DFT results

Q: What does PBEsol, harmonic, at constant volume give for RbAgSe (space group P4/nmm) (element: Ag)?
A: The harmonic heat capacity at 298 K by PBEsol is 73.5 J/(mol K).

Task: estimate the PBEsol, quasi-harmonic to first order, at constant pressure result for TbPO<sub>4</sub> (space group I4<sub>1</sub>/amd).
Answer: heat capacity at constant pressure at 300 K by PBEsol 101.4 J/(mol K)
Experiment gives it a heat capacity of 105.3 J/(mol K) (298.15 K, fit to adiabatic calorimetry).

Q: What does PET-OMAD-S (machine-learned potential) give for Cr3Si (space group Pm-3n)?
A: The lowest optical phonon at the zone centre (negative if imaginary) is 216.0 cm⁻¹, the mean linear thermal expansion coefficient at 300 K is 6.720 10⁻⁶/K, the mean Grüneisen parameter at 300 K is 1.565, the heat capacity at constant pressure at 300 K is 85.20 J/(mol K) and the entropy at 298.15 K is 78.20 J/(mol K).
Measurements on Cr3Si (Pm-3n) find a linear thermal expansion coefficient of 10.5 10⁻⁶/K (293 to 1343 K), a heat capacity of 90.16 J/(mol K) (298.15 K) and a standard entropy of 85.8 J/(mol K) (cubic, 298 K).

Task: estimate the PBEsol result for antifluorite K<sub>2</sub>Se.
Answer: lowest optical phonon at the zone centre (negative if imaginary) 120.6 cm⁻¹, mean linear thermal expansion coefficient at 300 K 27.74 10⁻⁶/K, mean Grüneisen parameter at 300 K 1.324, heat capacity at constant pressure at 300 K 75.63 J/(mol K) and entropy at 298.15 K 133.17 J/(mol K)

Q: What does PBEsol, harmonic, at constant volume give for BaNbO<sub>3</sub>F (space group Cmc2<sub>1</sub>)?
A: The harmonic heat capacity at 298 K by PBEsol is 121.8 J/(mol K).

Q: What does PET-OMAD, quasi-harmonic to first order, at constant pressure, on a structure that the potential relaxed and DFT didn't give for NaHgBi (space group P6<sub>3</sub>mc)?
A: The heat capacity at constant pressure at 300 K by a learned potential is 80.1 J/(mol K).

Task: estimate the PBEsol result for V (space group Im-3m).
Answer: mean linear thermal expansion coefficient at 300 K 8.091 10⁻⁶/K, mean Grüneisen parameter at 300 K 1.538, heat capacity at constant pressure at 300 K 24.59 J/(mol K) and entropy at 298.15 K 30.01 J/(mol K)
When it is measured, the linear thermal expansion coefficient is 8 10⁻⁶/K (bcc, 295 K), the Grüneisen parameter is 1.29, the heat capacity is 24.7 J/(mol K) (A2) and the standard entropy is 7.05 cal/(mol K) (bcc, 298 K).

Task: estimate the r2SCAN, quasi-harmonic to first order, at constant pressure result for LiZnSb (space group F-43m).
Answer: heat capacity at constant pressure at 300 K by r2SCAN 71.4 J/(mol K)

Task: estimate the PBEsol, harmonic result for BaAg<sub>2</sub>S<sub>2</sub> (space group P-3m1) (element: Ag).
Answer: ratio of the lowest phonon gap's upper edge to its lower (1 if there is no gap) by PBEsol 1.37, zero-point energy by PBEsol 24.2 meV per atom, vibrational entropy at 298 K by PBEsol 209.5 J/(mol K), mean frequency of Ag's vibrations by PBEsol 67 cm⁻¹, mean force constant of Ag by PBEsol 35 N/m and root-mean-square displacement of Ag along one axis at 0 K by PBEsol 0.0512 Å

Q: What does PBE give for LiF (at 20 GPa)?
A: The mean linear thermal expansion coefficient at 300 K is 13.69 10⁻⁶/K, the mean Grüneisen parameter at 300 K is 1.359, the heat capacity at constant pressure at 300 K is 36.68 J/(mol K) and the entropy at 298.15 K is 26.20 J/(mol K).
Experiment gives LiF (Fm-3m) at ambient pressure a linear thermal expansion coefficient of 34.2 10⁻⁶/K and a heat capacity of 41.6 J/(mol K) (298.15 K, evaluated compilation). Experiment gives LiF (NaCl structure, Fm-3m) at ambient pressure a Grüneisen parameter of 1.63 (from thermal data). Experiment gives LiF (cubic, Fm-3m) at ambient pressure a standard entropy of 35.9 J/(mol K) (298 K).

Q: What does PBEsol, harmonic give for TlScSe<sub>2</sub> (space group R-3m) (element: Tl)?
A: The ratio of the lowest phonon gap's upper edge to its lower (1 if there is no gap) by PBEsol is 1.07, the zero-point energy by PBEsol is 22.5 meV per atom, the vibrational entropy at 298 K by PBEsol is 172.8 J/(mol K), the mean frequency of Tl's vibrations by PBEsol is 44 cm⁻¹, the mean force constant of Tl by PBEsol is 27 N/m and the root-mean-square displacement of Tl along one axis at 0 K by PBEsol is 0.0449 Å.

Q: What does PBEsol give for B2 CaTl?
A: The mean linear thermal expansion coefficient at 300 K is 20.05 10⁻⁶/K, the mean Grüneisen parameter at 300 K is 1.526, the heat capacity at constant pressure at 300 K is 50.74 J/(mol K) and the entropy at 298.15 K is 95.78 J/(mol K).